Q: What does r2SCAN+rVV10 give for cubic BP (110) covered by orthorhombic SrCaSi (100)?
A: The work of separation (WoS) is 0.99 J m⁻², the shortest film–substrate distance is 2.89 Å and the interface dipole is -2.63 eV.

Task: estimate the r2SCAN and r2SCAN+rVV10 result for orthorhombic Ba5As2O2 (Ima2).
Answer: wavenumber of the highest-lying longitudinal polar phonon 386 cm-1

Task: estimate the r2SCAN+D3(BJ) result for trigonal PtVS3Se (P3m1) (spin polarization neglected).
Answer: volume 19.0 A^3/atom

Task: estimate the r²SCAN result for Ba2CdWO6 (I4/m) (at 6 GPa).
Answer: unit cell dimension a 5.813 Å, c lattice constant 8.302 Å, density 7.896 g/cm3 and mean nearest-neighbour distance 2.112 Å

Q: What does PET-OMAD-S (machine-learned potential) give for diamond (C)?
A: The volume is 5.6 A^3/atom.
In the lab, it shows a volume of 5.67 Å³/atom (323 K, diffraction).

Task: estimate the vdW-DF2 result for MnAlF5 (Immm).
Answer: total magnetic moment per atom 0.71 Bohr magnetons per atom

Task: estimate the r²SCAN result for tetragonal CsNa2TcO4 (cesium sodium technetium oxide) (I-42m).
Answer: total magnetic moment per atom 0.00 Bohr magnetons per atom

Q: What does HSE give for rhombohedral CoPaTe2 (cobalt protactinium telluride) (R3m)?
A: The calculated Eg^dir is 1.18 eV.

Task: estimate the r2SCAN+rVV10 shifted to the HSE06 gap result for Cs3Rb2NaAs2 (P3m1).
Answer: calculated absorption onset energy minus bandgap 0.34 eV, lowest photon energy with direct absorption coefficient α_dir ≥ 10 μm⁻¹ 1.54 eV, direct absorption coefficient at 589 nm 37 per μm and ideal solar cell efficiency for a 0.5 μm thick absorber with direct absorption only 8.6 %

Q: What does r²SCAN give for monoclinic intermetallic Mn2Pd5Au5 (C2/m)?
A: The stiffness matrix element C44 is 68.6 GPa, the stiffness matrix element C55 is 62.9 GPa, the stiffness matrix element C66 is 68.6 GPa, the stiffness matrix element C15 is -0.2 GPa, the stiffness matrix element C25 is -1.6 GPa and the stiffness matrix element C35 is -1.1 GPa.

Q: What does r²SCAN give for trigonal intermetallic TaNb4V (P-3m1)?
A: The DOS at the Fermi level is 1.02 per eV per atom.

Q: What does r²SCAN give for orthorhombic Y2FeGe4 (yttrium iron germanide) (Amm2)?
A: The average Y Bader charge is 1.67 e, the average Fe Bader charge is -0.19 e and the average Ge Bader charge is -0.79 e.